DFT results

With r2SCAN, we obtain for ZrNiPtAl (space group F-43m) a free-carrier plasma energy without interband screening of 4.57 eV, a lowest plasmon energy of 15.13 eV, a solar absorptivity of the opaque material of 47 %, a T_vis of a 10 nm film of 28 % and a mean imaginary dielectric constant ε₂ due to interband transitions at wavelengths of 800 to 2500 nm of 29. Calculations on Ba2SrAs2 (space group P-3m1) with r2SCAN+rVV10 yield an E_form of -1.29 eV/atom. With PBEsol, we obtain for CsKHgF6 (space group P3m1) an E_form of -1.80 eV/atom. With HSE06@PBE, we obtain for Rb2AgBiBr6 (space group Fm-3m) (ε_[111] = +1%, uniaxial) a calculated band gap of 2.13 eV. Calculations on TlCrMo2O8 (space group P-3m1) with r2SCAN+U yield a hole effective mass in the ab plane of 3.9 mₑ. Calculations on the (110) Ti2NiAu surface (space group P4mm) (8.9 Å thick film) with HSE06 yield a D(E) averaged from about 0.2 eV below to about 0.2 eV above EF of 0.518 states/eV per atom. With r2SCAN, we obtain for the (110) surface of RuS2 (space group Pnnm) (remark: may be polar) a surface energy γ of 1.40 J/m2. Calculations on PbGe4O9 (space group C2) with r2SCAN yield a n(Ge 4p) per atom summed over filled states of 1.0, a mean energy of the filled germanium 4p states measured from the valence band edge of -4.36 eV, a n(O 2p) per atom summed over filled states of 5.0 and a mean energy of the filled oxygen 2p states measured from the valence band edge of -2.51 eV. Calculations on UBr3F (space group C2/m) with r2SCAN+rVV10 shifted to the HSE06 gap yield a long-wavelength limit of the optical refractive index n∞ of 1.91, an ion-clamped dielectric constant of 3.64, a real refractive index (589 nm) of 1.96, a Δn(λ → ∞) of 0.113, a birefringence value (Δn) at λ = 589 nm of 0.129 and an Abbe coefficient of 20. Calculations on K2LaBiTe4 (space group P2/m) with r2SCAN+rVV10 yield a b-axis hole mass mh,b of 0.43 mₑ, a m* of holes at 5° from the normal to (100) of 1.5 mₑ and a hole mass 5° off the c-axis of 3.5 mₑ. Measurements on TlFeSe2 (C2/m) find a volume of 25.75 Å³/atom (diffraction). Calculations on TlFeSe2 (space group C2/m) with PBEsol (remark: not the ground state; doubtful) yield a mean atomic volume of 22.9 Å^3/atom. With r2SCAN, we obtain for La2Pt6AlSi (space group Pmmn) a total DOS at the Fermi energy calculated with SOC of 0.43 per eV per atom and an E_coh (SOC) of 5.77 eV/atom. Calculations on a random substitutional alloy of CdGe0.875Si0.125As2 (space group I-42d) with HSE06 yield a calculated bowing constant of the band gap of 0.13 eV. Calculations on the (101) Nb5Ir4Pd surface (space group P4/mmm) (11.2 Å thick film) with r2SCAN yield a work function of 4.09 eV. Calculations on Zr2As (space group P-62m) with r2SCAN yield a mean atomic volume of 19.9 Å^3/atom. Calculations on Ir5ZnAl4 (space group P4/mmm) with r2SCAN yield a mean imaginary dielectric constant ε₂ due to interband transitions at wavelengths of 800 to 2500 nm of 21.